Simulation summary

Ta-Nb compound Ta₉Nb₂ (C2/m, monoclinic), (110) facet, d_slab = 8.9 Å | PET-OMAD-S (machine-learned potential) | surface energy γ 2.69 J/m²
Mn-Ir-Co-Pb compound MnIrCoPb (F-43m, cubic), at p = 12 GPa | DFT (r2SCAN) | net spin moment 1.30 Bohr magnetons per atom
4H-SiC, S-for-C substitution complexed with a C interstitial | hybrid DFT (HSE06) (remark: S_C–C_i(0) has rearranged away from the named sites) | Eb for Fermi level in the middle of the gap (energy cost of separating the pair) 0.72 eV | Eb for neutral defects (energy cost of separating the pair) 2.92 eV
Y2Mn3Al9 (Cmcm) | DFT (r2SCAN) | volume per atom 17.0 Å³ per atom
francium europium molybdenum oxide FrEuMo₂O₈ (P-3m1, trigonal) | r2SCAN+U | E above hull 29 meV/atom | density ρ 4.27 g/cc | energy of formation including the spin-orbit interaction -2.360 eV/atom
Ga₂In₃As₂Sb₃ (Cm, monoclinic) | PET-OMAD-S (machine-learned potential) | lowest optical phonon frequency at Γ (imaginary shown as negative) 37.86 cm-1
Fe-Rh compound Fe₂Rh (Cmmm, orthorhombic) | DFT (r2SCAN) | volume per atom 12.9 Å³ per atom
potassium copper selenide KCuSe₃ (C2/c, monoclinic) | r2SCAN+rVV10 | magnitude of e²qQ/h at the Cu site 25.2 MHz | highest pure quadrupole resonance frequency of copper 13.4 MHz
V-Pd-Cu compound VPd₅Cu₂ (Pbam, orthorhombic) | DFT (r2SCAN) | magnitude of e²qQ/h at the Cu site 7.83 MHz | highest pure quadrupole resonance frequency of copper 3.92 MHz
yttrium cobalt silicide Y₃Co₄Si₄ (I-43m, cubic) | r2SCAN with spin–orbit coupling | Co orbital moment for magnetization along the a axis 0.024 μB
Ni3Fe3Cu2 (Cmmm) | DFT-PBEsol | D(E) averaged from about 0.4 eV below to about 0.4 eV above EF 0.876 states/eV per atom | spin polarization ratio near the Fermi energy -52.75 % | isotropic shear modulus μ (Hill approximation) 82.61 GPa | aggregate Young's modulus Y (VRH) 217.6 GPa | highest Γ-point phonon frequency of the simulation cell 288.3 cm-1 | largest atomic spin magnetic moment 2.769 μB
Sr2SnO4 (P42/ncm), Bi substituting for Sn, 1 in 4 | HISS | computed maximum bandgap in the neighbourhood of the Fermi energy 2.389 eV | computed energy separation between the highest filled and lowest empty states 0.000 eV [expt.: undoped Sr2SnO4 (Cmce): optical gap 4.6 eV (roughly, at an unstated temperature, by optical absorption)]
calcium nickel iridium boride Ca₃Ni₆IrB₂ (R-3m, rhombohedral) | DFT (r2SCAN) | mean Bader atomic volume of calcium 12.4 Å3 | mean Bader atomic volume of nickel 14.0 Å3 | mean Bader atomic volume of iridium 24.4 Å3 | mean Bader atomic volume of boron 8.0 Å3
Cs-Ca-Eu-Bi compound Cs₂CaEuBi₂ (P-4m2, tetragonal), calculated at 300 K | r2SCAN+rVV10 | κph 1.1 W m⁻¹ K⁻¹ | lattice thermal conductivity without isotope scattering 1.1 W m⁻¹ K⁻¹ | lattice thermal conductivity including grain-boundary scattering (100 nm grains) 0.77 W m⁻¹ K⁻¹ | lattice thermal diffusivity 1.2 mm²/s | constant-volume volumetric heat capacity ρc_v 0.89 MJ/(m³ K) | heat-capacity-weighted anharmonic linewidth (% of frequency) 1.8
barium manganese oxide Ba₂Mn₂O₅ (Pbam, orthorhombic) | r2SCAN+U and HSE06 | ε∞ 4.99 | lattice contribution to the permittivity ε_latt 11.2 | RI 2.23 | n_max − n_min 0.032 | reflectivity below the band gap 0.146 | αe 17.3 Å³ per formula unit
Pb₂GeSiTe₈ (C2/m, monoclinic) | DFT (r2SCAN) | D(E) averaged from about 0.4 eV below to about 0.4 eV above EF 0.319 states/eV per atom
Co-Ag-Cu compound Co₃Ag₂Cu (C2/m, monoclinic) | SCAN+rVV10 | net spin moment 0.92 Bohr magnetons per atom
silver americium fluoride Ag₃AmF₇ (Cm, monoclinic) | r2SCAN shifted to the HSE06 gap | computed optical absorption onset relative to Eg 0.01 eV | direct absorption onset at α = 10 μm⁻¹ 1.76 eV | direct-transition absorption coefficient α(589 nm) 18 per μm | theoretical maximum power conversion efficiency of a 0.5 μm thick solar cell from direct absorption 28.6 %
Mg4IrZn2 (R-3m) | DFT (r2SCAN) | NN Mg–Zn separation 2.60 angstrom | NN Mg–Ir separation 2.73 angstrom
BaHI(001) [P4/nmm] with a CdO(100) [Fm-3m] overlayer | r2SCAN+rVV10 with HSE06 band edges | valence band lineup (CdO measured from BaHI) 0.81 eV | conduction band lineup (CdO measured from BaHI) -1.81 eV
K₂HgC₄N₄ (Fd-3m, cubic) | r2SCANh | computed minimum vertical gap between the valence and conduction bands 7.31 eV
strontium cobalt rhenium oxide Sr₂CoReO₆ (R-3, rhombohedral) | r2SCAN+U | net spin moment 0.20 Bohr magnetons per atom
Mn-Ga compound Mn₆Ga₅ (C2/m, monoclinic) | DFT (r2SCAN) | Mn 3d PDOS at EF (states/eV/Mn atom) 0.67 | Ga 4s PDOS at EF (states/eV/Ga atom) 0.040 | Ga 4p PDOS at EF (states/eV/Ga atom) 0.25
hafnium titanium oxide HfTiO₄ (I4₁/a, tetragonal) | hybrid DFT (HSE06) | computed minimum vertical gap between the valence and conduction bands 5.12 eV
ilmenite-type ZnSiO₃, +2% (10-10) biaxial strain, out-of-plane dimension fixed | PET-MAD-S 1.6 (machine-learned potential) | E(ε) − E(0) 10.39 meV/atom | mean in-plane stress (negative in compression) 8.714 GPa
Am-Pd-Au compound AmPd₂Au₃ (P6/mmm, hexagonal) | DFT (r2SCAN) | Fermi-level DOS including spin-orbit effects 0.83 per eV per atom
Mn₂Fr₂BrCl₅ (Amm2, orthorhombic) | hybrid DFT (HSE06) (remark: not the ground state) | volume per atom 31.9 Å³ per atom
CuLaBaS₂Se (Cmcm, orthorhombic) | SCAN0 | computed lowest direct band-gap energy E_dir 3.238 eV
LaCaAsTe (R3m, rhombohedral), calculated at 300 K | r2SCAN+rVV10 | grain-interior phonon thermal conductivity parallel to a at 100 nm grain size 4.2 W m⁻¹ K⁻¹ | b-axis lattice thermal conductivity of a single 100 nm grain 4.2 W m⁻¹ K⁻¹ | intragranular κ_lat along the c axis (grain size 100 nm) 2.8 W m⁻¹ K⁻¹
Mg-Zr-Zn compound Mg₂ZrZn₉ (R-3m, rhombohedral) | DFT (r2SCAN) | Zr 4d PDOS at EF (states/eV/Zr atom) 2.38 | Zn 3d PDOS at EF (states/eV/Zn atom) 0.011
zirconium gallium silicide Zr₄Ga₃Si₅ (Cm, monoclinic) | PET-OMat-S (machine-learned potential) | bulk modulus B 107 GPa
Y-Pd-Au compound Y₂Pd₅Au (I4/mmm, tetragonal) | DFT (r2SCAN) | L* (CIELAB colour) 79 | CIELAB a* 0.00 | color parameter b* -3 | C* 3